| Formula | Space group | System | Theory | Remark | Result | experimental value |
|---|---|---|---|---|---|---|
| a-HfO2-WO3-La2O3 (molar ratio 56.5:30.5:13) | - | - | r²SCAN+rVV10 | a learned potential made the glass | amorphous limit of thermal conductivity (Cahill–Pohl) at 300 K 0.76 W/m-K; high-temperature k_min from the Cahill model 0.81 W/m-K; longitudinal elastic wave speed 4.12 km/s; shear-wave velocity V_S 2.16 km/s | - |
| BaPbTe2 | P4/mmm | - | hybrid DFT (HSE06) | - | E_form -1.21 eV/atom | - |
| PdPt3Ga4 | R3 | - | DFT (r2SCAN) | - | Fermi-level DOS including spin-orbit effects 0.21 per eV per atom | - |
| LaMg2Cu2 | I4/mmm | - | DFT (PBEsol) | - | DOS within ~0.2 eV of E_F 0.647 states/eV per atom | - |
| BaIn2O4 | I4_1/amd | in the BaAu2O4 lattice | DFT (r2SCAN) | - | lowest zone-centre optic mode frequency (negative when imaginary) 89.50 cm⁻¹; direction-averaged optical dielectric constant 4.029; mean long-wavelength refractive index 2.007; extraordinary minus ordinary refractive index 0.038 | - |
| cubic yttrium sesquioxide | Ia-3 | Al–Al complex (AlY–AlY) | hybrid DFT (HSE06) | the host may rearrange around Al_Y–Al_Y(+2); shallow levels aren't counted | highest stable q 2 e | - |
| AgBi3O6 | P2/m | - | MACE-MPA-0 (machine-learned potential) | - | E_form -1.10 eV/atom | - |
| AgAlSeS | Cc | - | DFT (r2SCAN) | signs depend on the cell's orientation | second-order NLO tensor element d31 -6.83 pm/V; second-order NLO tensor element d32 6.48 pm/V; second-order NLO tensor element d13 -3.14 pm/V; second-order NLO tensor element d12 -0.72 pm/V; second-order NLO tensor element d33 -0.52 pm/V; second-order NLO tensor element d11 -0.21 pm/V | - |
| indium gallium zinc oxide (InGaZnO4) | P2/m | N–W complex (NO–WIn), ordered alloy phase | PBE0 | N_O–W_In(+5) is lower with its parts further apart; the host may rearrange around N_O–W_In(+5); N_O–W_In(+5) may not be converged; the host may rearrange around N_O(+2); W_In(+3) may not be converged | binding energy of the complex (> 0 is attractive) for (N_O-W_In)^5+ formed from N_O^2+ + W_In^3+ -0.67 eV | - |
| Cu2CdTiSeS3 | Cm | - | DFT (r2SCAN) | - | shear modulus 20 GPa; Young's modulus E 54 GPa | - |
| TiIrO4 | Cmmm | - | DFT (r2SCAN) | - | EFG V_zz (Ti) 2.59 ×10²¹ V/m²; asymmetry parameter of the electric field gradient at Ti 0.20; absolute value of eQV_zz/h at the titanium nucleus 15.5 MHz; max. NQR freq. (Ti) 3.30 MHz | - |
| valentinite (antimony sesquioxide) | - | - | G0W0 with spin-orbit coupling | - | calculated band gap 3.49 eV | optical gap 3.32 eV (taking the transition as direct, at an unstated temperature, by diffuse reflectance, on a powder) |
| Sc4RhAu2Ga | R-3m | under 4.5 GPa | PBEsol+DMFT | - | largest persistent d-electron local moment in the paramagnet 0.026 μ_B; largest instantaneous d-electron local moment 1.175 μ_B; mass enhancement m*/m 1.008 | - |
| ruthenium diselenide (RuSe2) | Pa-3 | - | DFT (PBEsol) | - | E_form -0.48 eV/atom | formation enthalpy -162.1 kJ/mol (298.15 K, static decomposition pressures) |
| SrSe3 | P2_1 | - | r²SCAN+SOC | - | hole-band spin splitting 23 meV; spin splitting of the conduction band 76 meV | - |
| lanthanum rhodium oxide (LaRhO3) | Pnma | F-on-O substitution (FO), Wyckoff 8d, x = 0.2, y = 0.55, z = 0.7 | r²SCAN with HSE06 band edges | further charges may be stable | number of unpaired electrons in the +1 charge state 0.00; number of unpaired electrons in the 0 charge state 1 | - |
| B2 yttrium monosulphide | - | - | DFT (r2SCAN) | - | magnetic moment per atom 0.35 μB/atom | - |
| CaCu3Ga2Nb2O12 | Pn-3 | - | r²SCAN+U | - | asymmetry parameter of the electric field gradient at Ga 0.00; absolute value of eQV_zz/h at the gallium nucleus 2.04 MHz; max. NQR freq. (Ga) 1.02 MHz; EFG V_zz (Nb) -1.71 ×10²¹ V/m²; asymmetry parameter of the electric field gradient at Nb 0.00; absolute value of eQV_zz/h at the niobium nucleus 13.2 MHz | - |
| Ba3Ag3In | Cmcm | - | DFT (r2SCAN) | - | unscreened Drude plasma frequency ħω_p 2.30 eV; smallest principal Drude plasma energy ħω_p 1.75 eV; lowest-energy plasmon 7.95 eV; Q_LSP (−ε′/ε″) at 633 nm 0.65; total solar absorptance of an opaque surface 39 %; VLT (10 nm film) 38 % | - |
| Na2Ni2B12O21 | C2/c | - | r²SCAN+U | - | density of states effective mass for electrons 25 m_e; N_c at 300 K 3.2e+21 cm^-3; separation between the lowest conduction band and the next one of the same spin 0.00 eV; m_h 27 m_e; m_dh* 10 m_e; effective density of states for holes at T = 300 K 8.1e+20 cm^-3 | - |
| CoRh4Zn2Sn | P4/mmm | - | r²SCAN+SOC | - | magnetization due to electron spin 0.35 T | - |
| orthorhombic AgCNS | Pnnm | Mo substituting for Ag, 1 in 8 | DFT (PBEsol) | - | substitution energy E_sub 2.30 eV | - |
| PdAu2 | C2/m | - | DFT (r2SCAN) | - | σ_abs/V for a small spherical nanoparticle in water at λ = 400–700 nm 20 μm²/μm³; σ_abs/V for a small spherical nanoparticle in water at λ = 700–1350 nm 5.5 μm²/μm³ | - |
| BePt3S4 | P42/mmc | - | G0W0 with spin-orbit coupling | - | calculated band gap 1.80 eV | - |